Simulation summary

Li<sub>2</sub>SnS<sub>3</sub> (space group C2/c)
functional: r2SCANh
calculated E<sub>gap</sub>: 2.43 eV
measured: band gap = 2.38 eV

Rb3Tl3PbO8 (space group R-3m)
functional: HSE06 hybrid DFT
calculated E<sub>gap</sub>: 2.13 eV

CsFe(SeO<sub>3</sub>)(SeO<sub>4</sub>) (space group R32)
functional: HSE06 hybrid DFT
calculated E<sub>gap</sub>: 3.64 eV

BaPd<sub>3</sub>Te<sub>2</sub> (space group C2/m)
functional: HSE06 hybrid DFT
calculated E<sub>gap</sub>: 0.00 eV

C<sub>6</sub>H<sub>8</sub>N<sub>10</sub>O<sub>10</sub> (space group P-1), biaxially strained by -0.8% in the (010) plane
functional: HSE06+D3
calculated E<sub>gap</sub>: 3.56 eV

Sc<sub>4</sub>Ru<sub>5</sub>Sn (space group P4/mmm)
functional: r2SCAN meta-GGA
calculated E<sub>gap</sub>: 0.00 eV

Ag<sub>3</sub>BiGa<sub>2</sub>Se<sub>6</sub> (space group I-4)
functional: r2SCAN meta-GGA
calculated E<sub>gap</sub>: 1.34 eV

ZnN<sub>2</sub>H<sub>4</sub>Te (space group P2<sub>1</sub>)
functional: HSE06 hybrid DFT
calculated E<sub>gap</sub>: 3.37 eV